{"compound": "ZrRh2Ni", "space_group": "P4/mmm", "method": "DFT-HSE06", "lowest ω_opt(Γ) (< 0 if imaginary) [cm⁻¹]": 161.3}
{"compound": "calcium azide (Ca(N3)2)", "space_group": "Fddd, #70", "system": "O_N, 32h site at (0.03, 0.31, 1.0), in equilibrium with the host's decomposition products", "method": "r²SCAN with HSE06 band edges", "formation energy with the Fermi level at midgap [eV]": 3.85}
{"compound": "Sr3Mg5Zn6", "space_group": "Immm, #71", "method": "DFT-r2SCAN", "optical absorption per unit volume of a small spherical particle in water between 400 and 700 nm [μm²/μm³]": 20, "optical absorption per unit volume of a small spherical particle in water between 700 and 1350 nm [μm²/μm³]": 4.6}
{"compound": "C18H22MgO14", "space_group": "P-1", "method": "r²SCAN+rVV10", "distance to the convex hull [meV/atom]": 151, "cohesive energy Ec [eV per atom]": 4.91, "density [g/cm3]": 1.69}
{"compound": "amorphous Sb-S-Ge (35 at.% S and 27 at.% Ge, balance Sb)", "method": "r²SCAN+rVV10", "remark": "a learned potential made the glass; this method failed its lab check; its conductivities tend to be low", "AF thermal conductivity at 300 K [W/(m·K)]": 0.167, "thermal diffusivity at 300 K [mm²/s]": 0.117}
{"compound": "TaVMo6", "space_group": "P4/mmm, #123", "method": "DFT-r2SCAN", "N_5d(EF) of Ta in states/(eV·Ta atom)": 0.25, "N_3d(EF) of V in states/(eV·V atom)": 0.44, "N_4d(EF) of Mo in states/(eV·Mo atom)": 0.41}
{"compound": "antimony(III) fluoride (SbF3)", "space_group": "Pnma, #62", "experiment": "SbF3 (Ama2): cohesive energy = 3.66 eV per atom (heats of formation); SbF3 (orthorhombic, Ama2): density = 4.379 g/cm³ (294 K), formation enthalpy = -915.5 kJ/mol (298 K)", "method": "r²SCAN+rVV10", "distance to the convex hull [meV/atom]": 5, "cohesive energy Ec [eV per atom]": 3.87, "density [g/cm3]": 4.87, "formation energy with SOC [eV per atom]": -2.493}
{"compound": "C-type scandia", "experiment": "shear modulus = 90.5 GPa (on a polycrystal), Young's modulus = 225 GPa (ceramic), Poisson's ratio = 0.288 (polycrystal, 99.8% dense, ultrasonic pulse-echo)", "method": "BLYP", "aggregate shear modulus [GPa]": 79.2, "Young's modulus (isotropic average) [GPa]": 204, "aggregate Poisson's ratio": 0.288, "C11 [GPa]": 259, "C12 [GPa]": 110, "C13 [GPa]": 110}